[Boltzmann equation in r2SCAN, with Si's mass set to 9] V₂CrMnSi (vanadium chromium manganese silicide) (space group R3m), temperature: 300, mass of: Si, mass: 9.0: r²SCAN BTE mode-averaged phonon linewidth normalized by frequency at 300 K with mass substitution on one element = 0.10 %, wave-like tunneling fraction of the lattice thermal conductivity at 300 K from the Boltzmann transport equation in r2SCAN with the mass of one element altered = 0.00 %, four-phonon contribution to the total scattering rate of heat-carrying phonons at 300 K with one element's mass modified (BTE, r2SCAN) = 9.0 %, mean free path Λ50 at which the normalized cumulative κ_lat reaches 0.5 (r²SCAN BTE, one element's mass modified, T = 300 K) = 210.8 nm
[r2SCAN+rVV10] ordered Ba₃Sb₁.₅As₀.₅ (space group P2₁/c): dE_g/dP = -0.5 meV/GPa, theoretical change in band gap per unit volumetric strain = 0.01 eV, theoretical logarithmic volume derivative of the minimum direct bandgap = 0.01 eV, K = 23.9 GPa
[r²SCAN] intermetallic Mg₂AgZn (space group Pmmm): unscreened intraband plasma energy = 7.86 eV, smallest principal value of unscreened ħω_p = 7.71 eV, lowest bulk plasmon energy = 10.24 eV, localised surface plasmon Q factor (−ε1/ε2) for 633 nm light = 2.0, fraction of incident sunlight absorbed by an opaque specimen = 17 %, luminous transmittance of a 10 nm thick film = 20 %
[r²SCAN] Sc5Si2S2 (space group Cmce): average net Bader charge per Sc atom = 1.44 e, average net Bader charge per Si atom = -1.95 e, average net Bader charge per S atom = -1.64 e
[HSE06 + spin-orbit coupling] Cu2GeO3 (space group Imm2), electrons: max. power factor/τ (T = 300 K) = 2.7 ×10¹⁰ W/(m K² s), max. power factor/τ (T = 600 K) = 7.4 ×10¹⁰ W/(m K² s), max. power factor/τ (T = 900 K) = 13 ×10¹⁰ W/(m K² s)
[r2SCAN+U] Ba₂NiPaO₆ (barium nickel protactinium oxide) (space group Fm3̄m): electric field gradient Vzz at Ba = 0.00 ×10²¹ V/m², electric field gradient Vzz at Ni = 0.00 ×10²¹ V/m², electric field gradient Vzz at Pa = 0.00 ×10²¹ V/m², electric field gradient Vzz at O = 4.98 ×10²¹ V/m², η of the EFG at O = 0.00, unsigned quadrupole coupling constant (QCC) of O = 3.08 MHz
[r2SCAN+rVV10] Te2O3F2 (space group P-1), (001) surface: surface formation energy = 0.3 J/m^2
[r²SCAN] MgIn4Sn5 (space group P4/mmm): hyperbolic spectral bandwidth Δ(ħω) = 0.00 eV, average imaginary part of the interband relative permittivity (800–2500 nm) = 54
[r²SCAN] YbCd2 (space group P63/mmc): ħω_p = 3.8 eV, root-mean-square Fermi velocity = 0.46 ×10⁶ m/s, density of states at the Fermi level for both spins = 0.63 per eV per atom, λep = 0.20, transport electron-phonon coupling constant = 0.21, λtr-weighted median phonon energy = 8.6 meV
[HSE12s] BiSb₃Te₆(100) slab (space group Imm2), 8.7 Å film: work function Φ = 4.4 eV
[r2SCAN+rVV10] C4H4N4Cl2 (space group P21/c): Cl 3p electron count per atom (filled states) = 5.0, normalized first moment of the occupied Cl 3p projected density of states about the VBM = -4.32 eV
[r2SCAN+rVV10] ordered Hg₀.₅Cd₀.₅S (space group Pna2₁), at 300 K: 3rd-order/2nd-order force ratio in percent for thermal displacements with classical statistics = 26, percentage share of four-phonon interactions in the scattering of heat-conducting phonons = 33, tunnelling contribution as a percentage of thermal conductivity = 21
[r²SCAN] RbPuO(PO4) (space group C2/c): dNN(P–O) = 1.55 Å, dNN(Pu–O) = 2.07 Å, dNN(Rb–O) = 2.68 Å
[r2SCAN+rVV10] ZrPoS (space group P3m1): CIELAB lightness L* = 64, redness (a*) = 5, yellowness (b*) = 0.00, chroma (C*ab) = 5
[HSE06] LiBaPuS₃ (lithium barium plutonium sulfide) (space group Cmcm): theoretical lowest direct bandgap = 2.00 eV
[r2SCAN with HSE06 band edges] Ag₂GeS₃ (space group Cmc2₁), vanadium incorporated on the germanium sublattice: number of unpaired electrons (q = +1) = 0.00, number of unpaired electrons (q = 0) = 1, number of unpaired electrons (q = -1) = 2
[r2SCAN+rVV10] BaAs (barium arsenide) (space group P6̄2m): formation energy = -1.3 eV/atom
[r²SCAN] Rb₂BaCr₂O₈ (rubidium barium chromium oxide) (space group R3̄m): distance to the convex hull = 0.0 meV per atom, cohesive energy (E_coh) = 4.92 eV/atom, density ρ = 4.16 g/cc
[r2SCAN+rVV10] V₂MoS₆ (vanadium molybdenum sulfide) (space group C2/m): net magnetic moment μ = 0.0 μB per atom
[r2SCAN + spin-orbit coupling] Sr₅Sn₂P₆ (strontium tin phosphide) (space group Pbam), hole carriers (remark: The undoped crystal's own electrons and holes change the coefficient by 10 μV/K or more up to 10¹⁸ per cm³ at 600 K and up to 10¹⁹ at 900 K, and the second set's often at heavier doping and lower temperature too. Those values hang on the gap, and on giving electrons and holes the same relaxation time. r2SCAN usually makes a gap too narrow. HSE06 gives these bands a gap of 1.02 eV): Seebeck coefficient (1e+18 cm⁻³ doping, 300 K) = 567 μV K⁻¹, Seebeck coefficient (1e+19 cm⁻³ doping, 300 K) = 368 μV K⁻¹, Seebeck coefficient (1e+20 cm⁻³ doping, 300 K) = 171 μV K⁻¹, Seebeck coefficient (1e+21 cm⁻³ doping, 300 K) = 22 μV K⁻¹
[r2SCAN0] gray arsenic (remark: it relaxed far from the starting structure): C33 = 7.1 GPa, C44 = 1.7 GPa, C66 = 52.2 GPa [observed: C33 59.1 GPa (α-As), C44 22.5 GPa (single crystal, ultrasonic pulse echo), C66 50 GPa (single crystal, ultrasonic pulse echo)]
[r2SCAN+rVV10] CuCdCl₄ (copper cadmium chloride) (space group C2/c): net magnetic moment μ = 0.0 μB per atom
[r2SCAN+rVV10] ditantalum silicide (Ta₂Si) (space group P3̄m1), -2% biaxial strain in the (10-10) plane: electronic density of states near the Fermi level (within about 0.2 eV) = 0.365 states/eV per atom, average electron speed at the Fermi level = 5.220 10⁵ m/s, strain energy = 6.676 meV per atom, average in-plane stress (tensile positive) = -3.199 GPa
[r2SCAN+U] CuCo₂(PO₄)₂ (space group P1̄): average net Bader charge per Cu atom = 1.26 e, average net Bader charge per Co atom = 1.48 e, average net Bader charge per P atom = 3.87 e, average net Bader charge per O atom = -1.50 e
[r²SCAN] Cs₂ThBr₅I (space group I4mm), -1.6% uniaxial strain along [100]: atomic volume = 42 Å3/atom
[r²SCAN] CaNiAs2 (space group P4/nmm): electronic density of states at the Fermi level N(EF) = 0.52 per eV per atom
[AM05] ordered CaS₀.₂₅Se₀.₇₅ (space group Cmmm), -1.2% biaxial strain in the (001) plane: theoretical minimum vertical band gap = 1.959 eV
[r²SCAN] LaW₂Ge₂C (space group P4/mmm): average Bader volume of La = 20.6 Å³, average Bader volume of W = 15.8 Å³, average Bader volume of Ge = 19.2 Å³, average Bader volume of C = 11.4 Å³
[HSE06] zirconium dibromide (ZrBr₂) (space group P1̄): theoretical lowest direct bandgap = 1.11 eV
[r2SCAN+U] Ni₁.₅Mn₁.₅V₂O₈ (space group Cmce), disordered solid solution: average magnitude of the local Mn spin moment (atomic spheres) = 4.10 μB, average magnitude of the local Ni spin moment (atomic spheres) = 1.69 μB
[r2SCAN+rVV10] CdIn₂SnSb₄ (cadmium indium tin antimonide) (space group P222₁): density ρ = 5.70 g/cc, E_hull (compound itself excluded from the hull) = 4 meV per atom, cohesive energy (E_coh) = 2.78 eV/atom, DOS at the Fermi level = 0.00 per eV per atom
[r²SCAN] intermetallic Cu₈Zn₂Ga (space group Immm): ρλ figure of merit along the worst transport axis = 8.77 ×10⁻¹⁶ Ω m²